Simulation summary

GGA-PBE gives orthorhombic GeO8Sn3 (Immm, #71) an atomic volume of 11.8 Å^3/atom.

GW (G0W0 from PBE) gives vacancy-ordered double perovskite Cl6Cs2Pt a calculated smallest direct gap of 4.353 eV. In the lab, it shows an optical gap of 2.16 eV (powder).

r2SCAN+U gives monoclinic sodium cobalt oxide (NaCo4O5) (Pm, #6) a mass per unit volume of 5.89 g/cm3.

r2SCAN+rVV10 predicts that orthorhombic Cl3Cu2I2Mo (Amm2, #38) has a maximum local magnetic moment of 1.69 Bohr magnetons and a net magnetization of 0.00 T.

r2SCAN+rVV10 predicts that monoclinic Cl8FeSe (Cm, #8) has a mass per unit volume of 2.70 g/cm3, a formation energy with respect to competing phases of 74 meV per atom and an E_coh per atom of 2.48 eV/atom.

GGA-PBEsol gives hexagonal intermetallic Mg2AuAl3 (P63/mmc, #194) a mass per unit volume of 5.10 g/cm3 and an electronic density of states at the Fermi level N(EF) of 0.27 per eV per atom.

PBEsol on HSE06 bands+SOC gives trigonal AlBNP (P3m1, #156) (-1.5% uniaxial strain along [1-100]) an isotropic average of the electron mobility at T = 300 K of 359.1 cm²/(V s), an electron mobility along the stress direction at 300 K of 295.8 cm²/(V s), a μn (⊥ stress, avg., 300 K) of 390.7 cm²/(V s), a hole mobility at 300 K averaged over x, y and z of 263.7 cm²/(V s), a hole mobility along the stress direction at 300 K of 494.2 cm²/(V s) and a mean transverse hole mobility μh (⊥ loading axis, T = 300 K) of 148.4 cm²/(V s).

PET-OMAD-S (machine-learned potential) gives Ta2PtAl5 (P4/mmm) an atomic volume of 15.8 Å^3/atom.